DFT results

At the a learned potential, harmonic, on a structure that the potential relaxed and DFT didn't level, Sr2HfZrO6 (P2_1/c) shows an upper-to-lower edge frequency ratio of the lowest phonon band gap (machine-learning potential, 1 if no gap) of 1.07, a zero-point vibrational energy (ZPVE) from a machine-learning interatomic potential of 57.1 meV per atom and a vibrational entropy at 298 K by a learned potential of 229 J/(mol K).

According to DFT (PBEsol), RuCoSi2 (P4/mmm) has a S(298.15 K) of 102.80 J/(mol K).

According to PBEsol, harmonic, at constant volume, LiErS2 (P6_3mc) has an isochoric heat capacity at T = 298 K from harmonic lattice dynamics (DFT-PBEsol) of 91.6 J/(mol K).

In the lab, AlCl3 (C2/m) shows a heat capacity of 87.65 J/(mol K) (273 K). According to PET-OMAD-S (machine-learned potential), AlCl3 (R-3c) has a minimum optical phonon frequency ω_min at the Γ point (imaginary modes negative) of 116.8 cm⁻¹, an isotropically averaged linear thermal expansion coefficient (TEC) at 300 K of 18.50 ppm/K, a linear thermal expansion coefficient perpendicular to the c axis at 300 K of 21.25 ppm/K, a CTE ∥ c at 300 K of 13.01 ppm/K, a mode-averaged Grüneisen parameter at T = 300 K of 1.163 and a constant-pressure heat capacity at 300 K of 92.20 J/(mol K).

According to DFT (PBEsol), pyrite-type platinum diphosphide (PtP2) has a minimum optical phonon frequency ω_min at the Γ point (imaginary modes negative) of 126.3 cm⁻¹, an isotropically averaged linear thermal expansion coefficient (TEC) at 300 K of 4.945 ppm/K, a mode-averaged Grüneisen parameter at T = 300 K of 1.311, a constant-pressure heat capacity at 300 K of 62.31 J/(mol K) and a S(298.15 K) of 63.18 J/(mol K).

At the a learned potential, harmonic, on a structure that the potential relaxed and DFT didn't level, Ag2HgF4 (Pbam) shows an upper-to-lower edge frequency ratio of the lowest phonon band gap (machine-learning potential, 1 if no gap) of 1, a zero-point vibrational energy (ZPVE) from a machine-learning interatomic potential of 30.4 meV per atom and a vibrational entropy at 298 K by a learned potential of 266.0 J/(mol K).

According to r2SCAN, harmonic, at constant volume, Zr3Ni3Sb4 (I-43d) (element: Sb) has a harmonic heat capacity C_V at 298 K (r2SCAN) of 236 J/(mol K).

At the a learned potential, harmonic, at constant volume, on a structure that the potential relaxed and DFT didn't level, YCu2Zn3 (P6/mmm) (element: Y) shows a lattice specific heat C_v at 298 K (harmonic phonons, ML potential) of 143.4 J/(mol K).

At the a learned potential, harmonic, on a structure that the potential relaxed and DFT didn't level, sodium ethanedioate (Na2C2O4) (I4_1/amd) shows an upper-to-lower edge frequency ratio of the lowest phonon band gap (machine-learning potential, 1 if no gap) of 1.17, a zero-point vibrational energy (ZPVE) from a machine-learning interatomic potential of 101.7 meV per atom and a vibrational entropy at 298 K by a learned potential of 141.6 J/(mol K).

According to self-consistent phonons (a learned potential corrected by PBEsol, on DFT's structure as the potential relaxed it when warm), Ti4NbC4N (R-3m) (temperature: 300) has a vibrational entropy at 300 K (SCPH, PBEsol-corrected ML potential) of 137 J/(mol K) and a SCPH phonon stabilisation temperature with an interatomic potential corrected to PBEsol of 0.0 K.

At the PBEsol, quasi-harmonic to first order, at constant pressure, with the electrons' part, if any level, LaNi5P3 (Cmcm) shows a heat capacity at constant pressure at 300 K by PBEsol of 208.8 J/(mol K).

Experiment gives SrWO4 (I41/a) a linear thermal expansion coefficient of 5.86 10⁻⁶/K (in the basal plane, 303 K, quoted from Deshpande and Suryanarayana), a heat capacity of 125.5 J/(mol K) (298 K) and a standard entropy of 138 J/(mol K) (tetragonal). At the PET-OMAD-S (machine-learned potential) level, scheelite strontium tungsten oxide (SrWO4) (I4_1/a) shows an isotropically averaged linear thermal expansion coefficient (TEC) at 300 K of 11.52 ppm/K, a mode-averaged Grüneisen parameter at T = 300 K of 1.072, a constant-pressure heat capacity at 300 K of 117.00 J/(mol K) and a S(298.15 K) of 144.00 J/(mol K).

According to PET-OMAD-S (machine-learned potential), Li3In2 (R-3m) has a minimum optical phonon frequency ω_min at the Γ point (imaginary modes negative) of 99.27 cm⁻¹, an isotropically averaged linear thermal expansion coefficient (TEC) at 300 K of 28.94 ppm/K, a linear thermal expansion coefficient perpendicular to the c axis at 300 K of 29.36 ppm/K, a CTE ∥ c at 300 K of 28.10 ppm/K, a mode-averaged Grüneisen parameter at T = 300 K of 1.391 and a constant-pressure heat capacity at 300 K of 117.45 J/(mol K).

At the self-consistent phonons (a learned potential corrected by PBEsol, on DFT's structure as the potential relaxed it when warm) level, KBiF4 (R-3m) (temperature: 300) shows a lattice vibrational contribution to the free energy at 300 K within SCPH on a PBEsol-corrected potential of -18.7 meV per atom, a vibrational entropy at 300 K (SCPH, PBEsol-corrected ML potential) of 196.2 J/(mol K) and a SCPH phonon stabilisation temperature with an interatomic potential corrected to PBEsol of 0.0 K.

At the PET-OMAD, quasi-harmonic to first order, at constant pressure, on a structure that the potential relaxed and DFT didn't level, LiPd2Si2 (I4/mmm) shows a constant-pressure heat capacity at 300 K from a machine-learning potential of 115.5 J/(mol K).

According to PET-OMAD-S (machine-learned potential), LuAg2 (I4/mmm) has a minimum optical phonon frequency ω_min at the Γ point (imaginary modes negative) of 117.2 cm⁻¹, an isotropically averaged linear thermal expansion coefficient (TEC) at 300 K of 14.79 ppm/K, a linear thermal expansion coefficient perpendicular to the c axis at 300 K of 11.79 ppm/K, a CTE ∥ c at 300 K of 20.78 ppm/K, a mode-averaged Grüneisen parameter at T = 300 K of 1.920 and a constant-pressure heat capacity at 300 K of 75.21 J/(mol K).